DFT results

With r2SCAN+U+rVV10, we obtain for C6H12K2MnN8O16 in P-1 an O 2p electron count per atom (filled states) of 4.7, an oxygen 2p band centre (filled states only, valence band top at zero) of -4.48 eV, a N 2p electron count per atom (filled states) of 2.5, a nitrogen 2p band centre (filled states only, valence band top at zero) of -6.37 eV, a H 1s electron count per atom (filled states) of 0.4 and a hydrogen 1s band centre (filled states only, valence band top at zero) of -7.82 eV.
Calculations on Ti2RuZn in P4/mmm with hybrid DFT (HSE06) yield a C13 of 123.6 GPa, a C33 of 215.0 GPa, a C44 of 98.60 GPa, a Poisson's ratio (Voigt–Reuss–Hill average) of 0.269, a polycrystalline P-wave velocity of 6.345 km s⁻¹ and a v_t (polycrystal) of 3.568 km s⁻¹.
With r2SCAN+rVV10, we obtain for the copper indium zirconium telluride CuInZrTe3 in Cmcm an In NQCC (absolute value) of 31.2 MHz, a highest ν_NQR(In) of 5.12 MHz, an electric field gradient V_zz at Zr of -3.41 ×10²¹ V/m², a η of the EFG at Zr of 0.25, a Zr NQCC (absolute value) of 14.5 MHz and a highest ν_NQR(Zr) of 4.30 MHz.
With DFT (r2SCAN), we obtain for LaFe2Al9 in P6/mmm a shear modulus of 57.7 GPa, a Young's modulus of 143 GPa, a transverse contraction ratio of 0.24, a mass per unit volume of 3.94 g/cm^3, a bulk modulus B of 92.6 GPa and a universal elastic anisotropy index of 0.41.
With r2SCAN+rVV10 with HSE06 band edges, we obtain for Sn on S's site in Pt2SnS6 in C2/m (site 4i at 0.32 0 0.42) (remark: further charges may be stable) a transition level ε(+/0) measured from the VBM of 0.66 eV, a transition level ε(+/0) measured down from the CBM of 1.27 eV, a transition level ε(0/-) measured from the VBM of 1.15 eV and a transition level ε(0/-) measured down from the CBM of 0.78 eV.
Calculations on Ni5(TeO3)4Br2 in C2/c with r2SCAN+U+rVV10 yield a ΔH_f of -1.14 eV atom⁻¹.
Calculations on wolframite-type nickel(II) molybdate ((001) biaxial strain, ε = -1%) with hybrid DFT (HSE06) (remark: not the ground state) yield a maximum local spin moment of 1.740 μB, an energy difference ΔE with respect to the unstrained lattice of 1.873 meV per atom and a ⟨σ_∥⟩ (tension positive) of -2.862 GPa. In experiments on unstrained NiMoO4 (C2/m), the ordered moment is 1.62 μB (for Ni, 1.5 K, neutron powder diffraction).
With DFT (r2SCAN), we obtain for Ni6Zn2B in Fm-3m an elastic stiffness constant C11 of 260 GPa, an elastic stiffness constant C12 of 166 GPa and an elastic stiffness constant C44 of 78.6 GPa.
Calculations on TlCdAsTe3 in P21/m with r2SCAN+rVV10 yield an As 4s electron count per atom (filled states) of 1.9, an arsenic 4s band centre (filled states only, valence band top at zero) of -10.34 eV, an As 4p electron count per atom (filled states) of 3.0, an arsenic 4p band centre (filled states only, valence band top at zero) of -3.68 eV, a Te 5s electron count per atom (filled states) of 1.8 and a tellurium 5s band centre (filled states only, valence band top at zero) of -10.62 eV.
Calculations on CrB-type ThRu with DFT (r2SCAN) yield a mass per unit volume of 12.40 g/cm^3, an energy above the lowest-energy combination of other phases of -113 meV per atom, a cohesive energy of 6.66 eV atom⁻¹ and an electronic density of states at the Fermi level N(E_F) of 0.60 per eV per atom.
Calculations on the scandium rhenium oxide Sc6ReO12 in R-3 with r2SCAN+rVV10 yield a mean atomic volume of 11.2 A^3/atom.
Calculations on Ba4Ga3Si in Pmm2 with DFT (r2SCAN) yield a worst-axis ρ_0λ of 170 ×10⁻¹⁶ Ω m².
With DFT (r2SCAN), we obtain for the strontium thorium plutonium nitride Sr3Th2PuN6 in C2/m a μ_0M_s of 0.22 T.
Calculations on the cesium yttrium cadmium bromide CsYCdBr6 in P312 with PET-OMAD-S+D3(BJ) (machine-learned potential) (remark: doubtful: it relaxed to a cell whose proportions differ from the given one's by over 8%) yield a lowest optical phonon frequency at Γ (imaginary shown as negative) of 14.13 cm-1.
With DFT (r2SCAN), we obtain for intermetallic BaGa4Sn12 in Im-3 a shear modulus of 11.6 GPa, a Young's modulus of 32.3 GPa, a transverse contraction ratio of 0.39, a mass per unit volume of 6.50 g/cm^3, a bulk modulus B of 49.1 GPa and a universal elastic anisotropy index of 2.0.
With r2SCAN+rVV10, we obtain for R-3m Bi2Se3(0001) on R-3m GeSb2Te4(0001) an interfacial work of separation of 0.33 J m⁻² and a shortest film–substrate distance of 3.73 angstrom.
With r2SCAN+rVV10, we obtain for C14H15N3 in P-1 a mean atomic volume of 9.0 A^3/atom.
Calculations on SrUBr6 in C2/c with r2SCAN+rVV10 yield a uranium site moment of 1.93 μB.
With DFT (PBEsol), we obtain for a neutral O monovacancy (site 3 of 3) in barium tantalum oxide Ba3Ta2O7 in I4/mmm (supercell size: 24 atoms) a density of states within about 0.4 eV of the Fermi energy of 0.345 states/eV per atom.
Calculations on HgSi6O12 in Cmc21 with DD-r2SCANH with spin-orbit coupling yield a smallest vertical gap relative to the band gap E_g, both from DD-r2SCANH of 0.17 eV.
With HSE06+SOC, we obtain for holes in CdZnS2 in P-4m2 a Seebeck coefficient at 300 K and a carrier concentration of 1e+18 cm⁻³ of 531 μV/K, a Seebeck coefficient at 300 K and a carrier concentration of 1e+19 cm⁻³ of 337 μV/K, a Seebeck coefficient at 300 K and a carrier concentration of 1e+20 cm⁻³ of 163 μV/K and a Seebeck coefficient at 300 K and a carrier concentration of 1e+21 cm⁻³ of 65 μV/K.
With hybrid DFT (HSE06), we obtain for the strontium calcium oxide SrCa2O3 in P-3m1 a calculated energy gap of 4.99 eV.
Calculations on MnSn2S3 in Pnma with hybrid DFT (HSE06) yield a calculated energy gap of 1.00 eV.
Calculations on the potassium beryllium silicide K2BeSi4 in F-43m with DFT (r2SCAN) yield a shear modulus of 28 GPa and a Young's modulus of 69 GPa.